Calculated properties

| Formula | Symmetry | experiment | Method | Inverse volume compressibility [GPa] |
|---|---|---|---|---|
| orthorhombic C12H18AgN5O3S | #31 | - | r²SCAN+rVV10 | 22.9 |
| cubic Sc2ZnIn intermetallic | #225 | - | r²SCAN | 76.9 |
| Dy3Si2O6Cl5 | C2/m | - | r²SCAN | 59.6 |
| ScVO4 | P2/c | ScVO4 (zircon, I41/amd): bulk modulus = 178 GPa (300 K, high-pressure powder XRD) | r²SCAN | 144 |